Computed values

- Na₃Pd₃IrO₈ (C2/m, No. 12): r²SCAN energy above the ground-state hull 64 meV per atom, cohesion energy 4.04 eV per atom, mass density 6.14 g/cm^3, SOC-corrected formation energy -1.023 eV per atom
- TlSr₂CaCu₂O₇ (P4/mmm, No. 123): r²SCAN occupation n_2p per O atom 5.2, O 2p-band center vs. EF (occupied states) -2.44 eV
- BaMg2P2 (P-3m1), interstitial H, in the growth that favours it most: r²SCAN+rVV10 with HSE06 band edges E_form at the VBM (q = +1) 0.34 eV, E_form at the VBM (q = -1) 2.40 eV
- CsAsSe₂ (Pbca, No. 61), Ni_As center, in the growth environment that most promotes this defect: r²SCAN+rVV10 with HSE06 band edges defect formation energy with EF halfway between the VBM and CBM 1.11 eV
- As(0001)/InGaSb₂(100) [zincblende (110)]: r²SCAN+rVV10 shortest nearest-neighbor distance across the interface 3.23 Å, interfacial dipole shift 0.10 eV
- La₆Te₄SO (C2/m, No. 12): r²SCAN+rVV10 formation enthalpy -2.07 eV per atom
- Sr₃Y(BO₃)₃ (R3̄, No. 148): r²SCAN one-dimensional rms displacement of Sr atoms at 0 K 0.042 Å, one-dimensional rms displacement of Y atoms at 0 K 0.036 Å, one-dimensional rms displacement of B atoms at 0 K 0.054 Å, one-dimensional rms displacement of O atoms at 0 K 0.063 Å
- CsCo₂AsBr₈ (R3̄, No. 148): r²SCAN+U+rVV10 energy above the ground-state hull 83 meV per atom, mass density 4.40 g/cm^3
- MoS2 on Mo0.5W0.5Se2: r²SCAN+rVV10 binding energy between the layers 17.6 meV/Å^2, interlayer separation 3.47 Å, dipole-induced potential step at the interface 0.0432 eV
- Ta₂SiSeTe (P3m1, No. 156), uniaxial [11̄00] strain of +2%: HSE06+D3(BJ) theoretical energy gap 0.00 eV
- VFeAl (I4mm, No. 107): r²SCAN shear modulus 90.4 GPa, elastic modulus 219 GPa, lateral contraction ratio ν 0.21, mass density 5.77 g/cm^3, bulk modulus (K) 125 GPa, A^U 0.88
- LaMg₃ (P6₃/mmc, No. 194): r²SCAN volume 27.6 Å³/atom [experimental value: LaMg3 (Fm-3m): volume = 26.16 Å³/atom (diffraction)]
- DyV₆Sn₆ (P6/mmm, No. 191): r²SCAN density of states at the Fermi level with spin-orbit coupling 0.31 per eV per atom
- ZrPdZn (P6̄2m, No. 189): r²SCAN real part of the relative permittivity at 633 nm -1.3, absorptive part ε2 of the complex permittivity for 633 nm light 26
- ordered Ge₀.₅Si₀.₅S₂ (I4̄, No. 82): GW (G0W0 from r²SCAN) theoretical direct gap Eg^dir 4.40 eV, Z_VBM 0.76, Z factor at the conduction band edge 0.79, theoretical energy gap including spin-orbit interaction 4.17 eV, theoretical SOC-corrected minimum direct gap 4.39 eV
- Li₂PdO₂ (Immm, No. 71), Pd_Li center: DD-RSH-CAM (1+/0) donor level above the valence band 1.84 eV, (1+/0) donor level below the conduction band 3.00 eV, (0/1-) acceptor level above the valence band 3.79 eV, (0/1-) acceptor level below the conduction band 1.06 eV
- ThSiO₄(110)/AgInO₂(011̄2): r²SCAN+rVV10 work of separation (WoS) 1.12 J/m², shortest nearest-neighbor distance across the interface 2.16 Å, interfacial dipole shift 0.0686 eV
- TaNi₄Rh (F4̄3m, No. 216): r²SCAN formation enthalpy -0.29 eV per atom
- Sc₂Ti₄Sn₃C₃ (C2/c, No. 15): r²SCAN Bader partial charge averaged over Sc sites 1.58 e, Bader partial charge averaged over Ti sites 1.51 e, Bader partial charge averaged over Sn sites -0.93 e, Bader partial charge averaged over C sites -2.14 e
- Co₄LiIn₃ (P4/mmm, No. 123): r²SCAN+rVV10 net magnetization 0.59 μB per atom
- ordered Hf₀.₅Zr₀.₅O₂ (Pc, No. 7), nearest-neighbor Hᵢ–Hᵢ pair, ordered mixed crystal: r²SCAN complex binding energy (Hᵢ• + Hᵢ• -> (Hᵢ-Hᵢ)••, isolated defects minus complex) -0.14 eV, complex binding energy (Hᵢ′ + Hᵢ• -> (Hᵢ-Hᵢ)×, isolated defects minus complex) 0.33 eV, complex binding energy (Hᵢ′ + Hᵢ′ -> (Hᵢ-Hᵢ)′′, isolated defects minus complex) 0.37 eV
- CdB₂GeO₆ (R3̄, No. 148), at the lattice parameters of MgB₂GeO₆: HSE06+BSE n(589 nm) with excitonic effects 1.921
- FeMoCl6 (P-31m): r²SCAN+U+rVV10 mass density 3.05 g/cm^3, energy above the convex hull of competing phases 50 meV per atom
- Ba2YCu2InO7 (P4/mmm): r²SCAN formation enthalpy -2.20 eV per atom